Calculated properties

HSE06 run on SnSr₆O₈ in Fm-3m, Mn(Sn) (remark: further charges may be stable) finished: transition level (+2/0) above Ev = 0.03 eV, transition level (+2/0) below Ec = 3.93 eV
r²SCAN+rVV10 run on a-AgGeSeS (atomic ratio Ag:Ge:Se:S = 10:17:45:28) (remark: a learned potential made the glass) finished: phonon heat capacity Cv(100 K) in the harmonic approximation = 0.238 J/(g K), phonon heat capacity Cv(150 K) in the harmonic approximation = 0.289 J/(g K), phonon heat capacity Cv(200 K) in the harmonic approximation = 0.317 J/(g K), phonon heat capacity Cv(250 K) in the harmonic approximation = 0.333 J/(g K), phonon heat capacity Cv(300 K) in the harmonic approximation = 0.343 J/(g K), phonon heat capacity Cv(400 K) in the harmonic approximation = 0.353 J/(g K)
r2SCAN run on NiBi₂/AlN (0001) metal-semiconductor junction finished: interfacial energy per unit area (γ_int) = 2.09 J m⁻²
r²SCAN+rVV10 shifted to the HSE06 gap run on ZnNa₆Br₆Cl₂ in Fm-3m finished: threshold energy for direct absorption of 10 per micrometer = 5.71 eV, coefficient of direct absorption for 589 nm light = 0.00 per μm, photovoltaic efficiency limit of a 0.5 μm film from direct optical transitions = 0.0 %
r²SCAN with spin–orbit coupling run on TaFeRuIr in Pmmm finished: Fe orbital magnetic moment (spin quantization axis along b) = 0.058 Bohr magnetons
vdW-DF2 run on rutile-type MnF₂ finished: isotropic modulus of rigidity = 25.8 GPa, isotropic modulus of elasticity E = 70.3 GPa, polycrystalline Poisson's ratio ν = 0.361, elastic tensor component C11 = 95.8 GPa, elastic tensor component C12 = 78.3 GPa, elastic tensor component C13 = 67.7 GPa [experiment: shear modulus 29.99 GPa (rutile, 293 K, Hill average of single-crystal constants, pulse ultrasonic), Poisson's ratio 0.343 (rutile, 298 K, Hill average from single-crystal elastic constants, resonance), C11 102.4 GPa (rutile, single crystal, 300 K, ultrasonic velocity), C12 79.7 GPa (295 K, average of earlier room-temperature measurements), C13 70.7 GPa (rutile, single crystal, 300 K, ultrasonic velocity)]
r²SCAN+U run on Cu₂F₃ in P-1 finished: opposite-spin valence band edge below the VBM = 0.15 eV, CBM offset between the two spin channels = 0.79 eV
mBEEF run on MgSbTe₂Cl in C2/m finished: reciprocal of the direction-averaged inverse hole effective mass = 0.614 mₑ
r2SCAN run on VOs₂Ge in Fm-3m finished: maximum local magnetic moment = 1.00 Bohr magnetons, saturation magnetisation μ_0M_s = 0.22 T, abs(P(EF)) = 97 %, energy advantage of parallel spin alignment over the best alternative arrangement = 12 meV per magnetic atom
r²SCAN+rVV10 run on Rb2PdBr2Cl2 in Pmm2 finished: avg. Bader vol. (Rb) = 27.2 Å^3, avg. Bader vol. (Pd) = 23.2 Å^3, avg. Bader vol. (Br) = 37.5 Å^3, avg. Bader vol. (Cl) = 31.8 Å^3
r2SCAN run on Ir₂RhNiCo₄ in P4/mmm finished: net magnetic moment μ = 1.5 μB per atom
PBE run on A15 PbNb₃ in Pm-3n finished: a = 5.371 Å [experiment: a = 5.27 Å (diffraction)]
r²SCAN with HSE06 band edges run on tetragonal zircon VBiO₄, Cl(O), Δμ at the growth limit of lowest defect ΔHf (remark: further charges may be stable) finished: ΔEf(q = +1) with the Fermi energy at the VBM = -0.44 eV, ΔEf(q = 0) with the Fermi energy at the VBM = 2.21 eV
r2SCAN run on KCuCrSe3 in P21/m finished: m(Cu) = -0.09 Bohr magnetons, m(Cr) = 2.85 Bohr magnetons
r2SCAN run on Y2RhPtAl4 in Amm2 (remark: metallic, and in good metals electrons carry most of the heat) finished: B/G = 1.95, longitudinal sound velocity vL = 5.11 km/s, shear wave velocity = 2.82 km/s, mean sound velocity vm = 3.14 km/s, TD = 351 K, minimal lattice thermal conductivity (k_min) = 0.84 W/m·K
PBEsol run on InGaN2 in P3m1 finished: bulk elastic modulus = 154 GPa
r2SCAN run on Sr₄N₂HBr in R-3m, 300 K finished: median phonon mean free path for heat conduction = 16 nm, median vg (heat carriers) = 2.2 km/s, τ_median of heat-conducting phonons = 7.6 ps
HSE06 run on double perovskite NbScCa₂O₆ finished: calculated direct band gap = 4.91 eV, calculated electronic band gap Eg with SOC included = 4.89 eV
WC run on In₂NAs in P3m1 finished: electronic density of states near the Fermi level (within about 0.2 eV) = 0.190 states/eV per atom, average Fermi velocity = 3.662 10⁵ m/s
rVV10 run on PbLa₂I₂ in R-3m (remark: doubtful: the gap is so narrow that the bands may be inverted) finished: reciprocal of the direction-averaged inverse hole effective mass = 0.587 mₑ
r²SCAN with spin–orbit coupling run on Pd₂NiMn in P4/mmm finished: orbital magnetic moment of nickel with spins along c = 0.052 Bohr magnetons, orbital moment per Ni atom (M ∥ a) = 0.057 Bohr magnetons
r2SCAN run on Ca2InGaO5 in Cmc21 finished: powder SHG coefficient = 1.40 pm/V, largest nonlinear optical coefficient d with fundamental and second harmonic polarised in the same direction = 2.44 pm/V, Miller δ = 0.069 pm/V
r2SCAN run on Pd₆IrMn in Fm-3m finished: largest sphere-integrated spin magnetisation = 4.27 Bohr magnetons
r2SCAN run on Nb₆Ta₂Ti in C2/m finished: free-carrier plasma energy without interband screening = 5.58 eV, minimum unscreened plasma energy over polarizations = 5.29 eV, lowest plasmon energy ħω_pl = 10.32 eV, −ε1/ε2 at 633 nm = 0.32, solar absorptance of an opaque sample = 31 %, VLT (10 nm film) = 28 %